Within HSE12s, the (010) facet of Al3CoCu2Hf2Zr [Amm2] (film 11.1 angstroms in thickness) (remark: doubtful: it includes the strain energy of another functional's geometry) is found to have a surface energy of 2.01 J/m².

Ga4As3N [P-43m] was studied in r2SCAN, where its mean Bader charge (Ga) equals 0.98 e, its mean Bader charge (As) equals -0.81 e and its mean Bader charge (N) equals -1.48 e.

KFeO2 [Pna21] was studied in r2SCAN+U, where its gain of a non-collinear order over the lowest collinear one equals 2.3 meV per magnetic atom, its gain of a non-collinear order with the crystal held equals 2.3 meV per magnetic atom, its gain of a non-coplanar order over the lowest flat or collinear one equals 1.1 meV per magnetic atom, its gain of the lowest order found, collinear or not, over the try's own equals 2.3 meV per magnetic atom, its angle between the nearest spins that lie on no one line equals 108 ° and its net moment per magnetic atom with spins free to turn equals 0.00 μB.

Within r2SCAN+SOC, Bi_{Te} (site 1 of 3) in a sheet of Te3V2 (x_Bi = 5.56%) (remark: doubtful) is found to have a work function of 4.61 eV.

Within HSE06, CoInNbS3 [P21/m] is found to have a calculated band gap of 0.70 eV.

Within r2SCAN, BaSbF7 [P-1] (at 300 K) is found to have a median free path (heat carriers) of 3.5 nm, a median speed (heat carriers) of 1.6 km/s and a median lifetime (heat carriers) of 2.2 ps.

the GaAs(110)–La3In interface was studied in r2SCAN with HSE06 band edges (remark: this method failed its lab check), where its electron barrier equals 0.61 eV and its hole barrier equals 0.61 eV.

Within r2SCAN+U, MnO6RhV [P-31c] is found to have a magnetic moment of 0.00 μB per atom.

O6ScY3 [Cmc21] was studied in r2SCAN, where its spontaneous polarisation equals 23.0 μC/cm², its switching barrier upper bound equals 85.8 meV/atom, its polar well depth upper bound equals 85.8 meV/atom, its ideal switching field upper bound equals 115 MV/cm and its non-polar reference's energy above the crystal equals 85.8 meV/atom.

Within r2SCAN, Ni5Si2 [Cccm] is found to have an interband ε2 (0.5 eV) of 113, an interband ε2 (0.75 eV) of 66, an interband ε2 (1 eV) of 40, an interband ε2 (1.25 eV) of 28, an interband ε2 (1.5 eV) of 23 and an interband ε2 (2 eV) of 20.

Electron transport in spinel N4Sn3 [Fd-3m] was studied in r2SCAN with spin–orbit coupling (remark: The undoped crystal's own electrons and holes change the coefficient by 10 μV/K or more up to 10¹⁸ per cm³ at 900 K, and the second set's often at heavier doping and lower temperature too. Those values hang on the gap, and on giving electrons and holes the same relaxation time. r2SCAN usually makes a gap too narrow. HSE06 gives these bands a gap of 1.64 eV), where its Seebeck coefficient at 300 K (doping 1e+18 per cm³) equals -225 μV/K and its Seebeck coefficient at 300 K (doping 1e+19 per cm³) equals -77 μV/K.

Within r2SCAN+rVV10, I6K2RbTl3 [C2/m] is found to have an energy above hull of 17 meV/atom, a cohesive energy of 2.73 eV/atom, a density of 4.88 g/cm³ and a formation energy with spin-orbit coupling of -1.144 eV/atom.

Within r2SCAN, Mn3S4Se2 [Pbca] is found to have a largest atomic moment of 4.29 μB, a magnetisation of 0.00 T and a lead of parallel spins over the best other order of -107 meV per magnetic atom.

AlAu3Sc4 [R-3m] was studied in r2SCAN, where its volume equals 19.4 Å³ per atom.

When C4H12Cu3N20 (P-1) is measured, the volume is 11.12 Å³/atom (296 K, diffraction). C4H12Cu3N20 [P-1] was studied in r2SCAN+rVV10, where its volume equals 10.2 Å³ per atom.

A neutral Zr-on-Al antisite in ScZrTiAl [P4/nmm] (32-atom cell, from the pure elements) was studied in HSE06 (remark: doubtful: it includes the strain energy of another functional's geometry), where its formation energy equals 1.72 eV.